compound & symmetry & system & method & result & observed \\
\hline
tetragonal Li3NbPd2 & P4/mmm & - & DFT-r2SCAN & density 5.61 g/cc; energy above the convex hull of competing phases 73 meV per atom; E_coh 3.48 eV/atom; total density of states (TDOS) at E_F 0.46 per eV per atom & - \\
LuInGa2O6 & P31m & - & r2SCAN, averaged at 300 K & average hole effective mass 5.69 mₑ & - \\
orthorhombic SnSO4 & Pnma & - & DFT-r2SCAN & magnetization M 0.00 Bohr magnetons per atom & - \\
orthorhombic CaCu3Zn2 & Cmmm & wavelength: 800, thickness: 10 & DFT-PBEsol & smallest eigenvalue of the plasma frequency tensor 6.23 eV; ratio of the second-largest to the largest principal plasma energy 0.80; reflectance R at λ = 800 nm 88 %; plasmonic FOM (−Re ε/Im ε) at 800 nm 2.51; CIELAB L* 89; a* 0.00 & - \\
tetragonal CuFeCl4 & P-42c & - & r2SCAN+rVV10 & mean atomic volume 23.3 Å3/atom & - \\
Pb2O3 & R3c & - & optB86b-vdW & mean atomic volume 15.6 Å3/atom & Pb2O3 (P21/c): volume 15.28 Å³/atom (diffraction) \\
monoclinic BaGeP2Se6 & P2_1 & - & r2SCAN+rVV10 & calculated energy gap 2.30 eV & - \\
CuCdOCl & R3m & - & DFT-r2SCAN & calculated smallest valence-to-conduction band separation at the same k-point 1.21 eV & - \\